[measured] Eu2BBrN2 (R-3m, hexagonal axes, 18 atoms per cell, single crystal, single-crystal X-ray diffraction): unit cell volume = 382 Å³
[measured] TlS (TlSe type, I4/mcm, Z = 8, normal conditions): unit cell volume = 409.9 Å³
[measured] AlB2 (P6/mmm, 3 atoms per cell): unit cell volume = 25.47 Å³
[measured] TiPt (Pm-3m, 2 atoms per cell, diffraction): unit cell volume = 32.52 Å³
[measured] CH (P21/c, 24 atoms per cell, 120 K, diffraction): unit cell volume = 200.9 Å³
[measured] YB6 (Pm-3m, 7 atoms per cell, polycrystal): unit cell volume = 69.05 Å³
[measured] LaB6 (Pm-3m, 7 atoms per cell, single crystal, possible B vacancies, X-ray diffraction): unit cell volume = 71.84 Å³
[measured] NaClO4 (HO5 type (cubic), F-43m, 24 atoms per cell, 618 K): unit cell volume = 367.1 Å³
[measured] Cs2PdCl4 (tetragonal, P4/mmm, 7 atoms per cell): unit cell volume = 257.6 Å³
[measured] GdRh3B (cubic perovskite, Pm-3m, 5 atoms per cell, 300 K, powder XRD): unit cell volume = 72.69 Å³
[measured] TlPrTe2 (α-NaFeO2 type, R-3m, hexagonal axes, Z = 3): unit cell volume = 442.1 Å³
[measured] SrSn2As2 (R-3m, hexagonal axes, 15 atoms per cell, quoted from the structure determination of Asbrand et al.): unit cell volume = 409.1 Å³
[measured] Zr3Ti2Ga3 (P63/mcm, 16 atoms per cell, diffraction): unit cell volume = 303.1 Å³
[measured] C (hexagonal, P63/mmc, 4 atoms per cell, 293 K): unit cell volume = 35.15 Å³
[measured] C10H14CoN8O2 (P-1, 35 atoms per cell, 150 K, diffraction): unit cell volume = 366.9 Å³
[measured] Zn3P2 (tetragonal, P42/nmc, 40 atoms per cell): unit cell volume = 755.2 Å³
[measured] LuAlO3 (P63/mmc, Z = 2): unit cell volume = 118.8 Å³
[measured] CeCo2P2 (I4/mmm, 10 atoms per cell, 295 K, powder X-ray diffraction): unit cell volume = 145.6 Å³
[measured] FeSi (cubic B20, P213, 8 atoms per cell, 300 K, powder x-ray diffraction): unit cell volume = 90.19 Å³
[measured] Fe2TiO4 (ulvospinel, spinel type, Fd-3m, 56 atoms per cell): unit cell volume = 615 Å³
[measured] Ba2CdSe3 (Pnma, 24 atoms per cell, diffraction): unit cell volume = 738.9 Å³
[measured] Sm2O2Se (hexagonal La2O3 type, P-3m1, 5 atoms per cell): unit cell volume = 91.8 Å³
[measured] LaF3 (trigonal tysonite (LaF3 type), P-3c1, 24 atoms per cell, single crystal, 293 K, single-crystal XRD): unit cell volume = 328.9 Å³
[measured] Hf6NiSb2 (P-62m, 9 atoms per cell, single crystal, single-crystal X-ray diffraction): unit cell volume = 183.8 Å³
[measured] SmPS4 (I41/acd, 96 atoms per cell, diffraction): unit cell volume = 2233 Å³
[measured] CuC6O2N6H4 (P21/m, Z = 2, 120 K, diffraction): unit cell volume = 449.2 Å³
[measured] CrB2 (AlB2 type, P6/mmm, Z = 1): unit cell volume = 23.48 Å³
[measured] K3NpO2F5 (tetragonal, I41/a, Z = 8, X-ray diffraction): unit cell volume = 1507 Å³
[measured] Ti3InN (Pm-3m, Z = 1, powder): unit cell volume = 73.56 Å³
[measured] Ba2NaOsO6 (Fm-3m, Z = 4, 90 K, time-of-flight neutron powder diffraction): unit cell volume = 563.7 Å³
[measured] Ni2MnGa (cubic Heusler (L21), Fm-3m, 16 atoms per cell): unit cell volume = 196.1 Å³
[measured] CaH4IrO2F6 (P21/c, 56 atoms per cell, 296 K, diffraction): unit cell volume = 612.2 Å³